Calculated properties

Sc2ZrAs2Se2 (P21/m) was studied in DFT (r2SCAN), where its total magnetic moment per atom equals 0.00 μB per atom. Experiment gives AgSbTe2 (Fm-3m) a formation enthalpy of -44.5 kJ/mol, or -0.115 eV/atom (298 K, EMF). Within DFT (LDA), AgSbTe2 (R-3m) is found to have an E_f of -0.07 eV per atom. Measurements on CuTe (Pmmn) find a volume of 22.45 Å³/atom (diffraction). Within r2SCAN+rVV10, CuTe (Cmcm) is found to have a mean atomic volume of 23.6 Å³/atom. Within DFT (r2SCAN), Tl3BO3 (P63/m) is found to have a mh* along the heaviest direction of 1.39 mₑ, a splitting between the top two valence bands at the VBM of 1.21 eV, a minimum interband spacing to the next-higher band over near-edge electron states of 0.18 eV, a minimum splitting between the top two valence bands near the VBM of 0.93 eV, an energy separation between the CBM and the opposite-spin conduction band edge of 0.00 eV and an energy separation between the VBM and the opposite-spin valence band edge of 0.00 eV. Within DFT (r2SCAN), NaAuZn2 (Fm-3m) is found to have a crystallographic density Dx of 8.88 g/cm^3, a cohesion energy of 2.01 eV per atom and a total DOS at the Fermi energy of 0.28 per eV per atom. RhB (Fm-3m) was studied in DFT (r2SCAN), where its E_f equals -0.05 eV per atom. tetragonal BaO2 was studied in an optimally tuned hybrid (PBE-based, with a spin-orbit correction), where its excess of the minimum direct energy gap over Eg as predicted by the optimally tuned hybrid equals 0.00 eV. La3Au3Bi4 (I-43d) was studied in DFT (r2SCAN), where its crystallographic density Dx equals 10.90 g/cm^3, its formation energy with respect to competing phases equals -73 meV/atom and its cohesion energy equals 4.06 eV per atom. In2PAs (P-4m2) was studied in hybrid DFT (HSE06), where its calculated VBM–CBM gap equals 0.73 eV. Within r2SCAN+U, Li3Ni4FeO8 (I4/mmm) is found to have a crystallographic density Dx of 5.28 g/cm^3, a formation energy with respect to competing phases of 51 meV/atom and a total DOS at the Fermi energy of 0.13 per eV per atom. Within HSE06@PBE, LiBGeO4 (I-4) is found to have a calculated VBM–CBM gap of 6.68 eV. Within DFT-PBEsol, Sc2AlN3 (I4/mmm) (uniaxial [001] strain of +4.5%, laterally clamped) is found to have a ⟨dNN⟩ of 2.170 Å, a shortest bond length from Sc to its first coordination sphere of 2.183 Å and a longest Sc–X distance (X = first-shell neighbor) of 2.432 Å. Within MACE-MPA-0 (machine-learned potential), TiCuAl2 (P4/mmm) is found to have a Voigt–Reuss–Hill shear modulus of 78.06 GPa, a Young's modulus (Voigt–Reuss–Hill average) of 194.5 GPa, an elastic tensor component C11 of 199.7 GPa, an elastic tensor component C12 of 79.40 GPa, an elastic tensor component C13 of 99.75 GPa and an elastic tensor component C33 of 189.5 GPa. AcS (P-6m2) was studied in r2SCAN+rVV10, where its mean atomic volume equals 29.2 Å³/atom. Within DFT (r2SCAN), Ta2Mn3Ni (P4/mmm) is found to have a crystallographic density Dx of 11.00 g/cm^3, a formation energy with respect to competing phases of 83 meV/atom, a cohesion energy of 5.14 eV per atom and a total DOS at the Fermi energy of 0.33 per eV per atom. Within HSE06@PBE, calcite-type MgCO3 is found to have a calculated VBM–CBM gap of 7.19 eV.